DFT results

With r2SCAN meta-GGA, we obtain for tetragonal VScGe (P4/nmm, No. 129) a mean atomic volume of 17 A^3/atom.
As measured, Pb2VO2(SeO3)2Cl (P21) has a volume of 15.75 Å³/atom (293 K, diffraction). Calculations on Pb2VO2(SeO3)2Cl (P21) with PBE0 yield a mean atomic volume of 16 A^3/atom.
With r2SCAN meta-GGA, we obtain for tetragonal SnZnNa2Se4 (I-42m, No. 121) (at 1 GPa) a mean atomic volume of 24 A^3/atom.
Calculations on monoclinic InCu2SeS2 (Cc, No. 9) with r2SCAN meta-GGA yield a mean atomic volume of 21 A^3/atom.
Calculations on monoclinic Zr2NiSe6 (C2/m, No. 12) with r²SCAN+rVV10 yield a mean atomic volume of 23 A^3/atom.
With rev-vdW-DF2, we obtain for monoclinic Sn3O4 (P21/c, No. 14) a mean atomic volume of 17 A^3/atom.
With r2SCAN meta-GGA, we obtain for Zr3SiO8 (I-42m) a mean atomic volume of 11 A^3/atom.
Calculations on Cd2ZnS3 (Imm2) with DFT (PBEsol) yield a mean atomic volume of 23 A^3/atom.
With r2SCAN meta-GGA, we obtain for tetragonal Ag4NaCl5 (I4/mmm, No. 139) (+0.75% uniaxial strain along [001]) a mean atomic volume of 21 A^3/atom.
Calculations on orthorhombic Nb2MgO4 (Pnnm, No. 58) with r²SCAN+U yield a mean atomic volume of 11 A^3/atom.
In the lab, GeO2 (P42/mnm) shows a volume of 9.23 Å³/atom (diffraction). Calculations on alpha-PbO2-type GeO2 (Pbcn, No. 60) with r²SCAN+U yield a mean atomic volume of 9 A^3/atom.
Calculations on tetragonal Mo2W2Si7Ge (I4mm, No. 107) (at 4.5 GPa) with AM05 yield a mean atomic volume of 13 A^3/atom.
Measurements on C11H7N (P21) find a volume of 10.20 Å³/atom (100 K, diffraction). Calculations on C11H7N (P21) with PET-MAD-S 1.6+D3(BJ) (machine-learned potential) yield a mean atomic volume of 10 A^3/atom.
In the lab, YSb (Fm-3m) shows a volume of 29.28 Å³/atom (diffraction). Calculations on rock salt YSb with r²SCAN+rVV10 yield a mean atomic volume of 30 A^3/atom.
Calculations on orthorhombic NpZnBa2S5 (Cmc21, No. 36) with r²SCAN+rVV10 yield a mean atomic volume of 26 A^3/atom.
Calculations on orthorhombic VNiCoSi3 (I212121, No. 24) with r²SCAN+rVV10 yield a mean atomic volume of 13 A^3/atom.
Experimentally, unstrained ZnS (16-layer polytype, P63mc) has a volume of 19.78 Å³/atom (diffraction). With r²SCAN+D3(BJ), we obtain for hexagonal ZnS (P63mc, No. 186) (+3% biaxial strain in the (0001) plane) a mean atomic volume of 20 A^3/atom.
With r2SCAN meta-GGA, we obtain for Co2Fe4O9 (P-3c1) a mean atomic volume of 10 A^3/atom.
Calculations on cubic Ca4SiP4 (P-43n, No. 218) with r²SCAN+rVV10 yield a mean atomic volume of 23 A^3/atom.
Calculations on tetragonal Ni2VSi2 (I4/mmm, No. 139) with WC yield a mean atomic volume of 12 A^3/atom.
Calculations on cubic AlNiSb (F-43m, No. 216) with SG4 yield a mean atomic volume of 17 A^3/atom.
With DFT-LDA, we obtain for ScNiAs (F-43m) a mean atomic volume of 15 A^3/atom.
Calculations on orthorhombic ordered Cs0.2Rb0.8I (Immm, No. 71) with r²SCAN+rVV10 yield a mean atomic volume of 50 A^3/atom.
Calculations on CaZn4 (I4/mmm) with LAK yield a mean atomic volume of 19 A^3/atom.
Calculations on orthorhombic CuV3 (Cmmm, No. 65) with PET-OMat-S (machine-learned potential) yield a mean atomic volume of 13 A^3/atom.
Calculations on monoclinic Nb5TiC5 (C2/m, No. 12) with r2SCAN meta-GGA yield a mean atomic volume of 12 A^3/atom.
With r2SCAN meta-GGA, we obtain for orthorhombic CoVTi (Amm2, No. 38) a mean atomic volume of 13 A^3/atom.
With r2SCAN meta-GGA, we obtain for a configurationally random alloy of Ca(Lu0.375Al0.625)2O4 (Pnma, No. 62) a mean atomic volume of 11 A^3/atom.
With LAK, we obtain for GaAl3P3As (R3m) a mean atomic volume of 21 A^3/atom.
Calculations on monoclinic BiAgKF5 (C2/c, No. 15) with r2SCAN meta-GGA yield a mean atomic volume of 19 A^3/atom.
Calculations on Ag5Al2 (Immm) with r2SCAN meta-GGA yield a mean atomic volume of 17 A^3/atom.
With r²SCAN+rVV10, we obtain for trigonal GaPd2Te3 (P-3m1, No. 164) a mean atomic volume of 24 A^3/atom.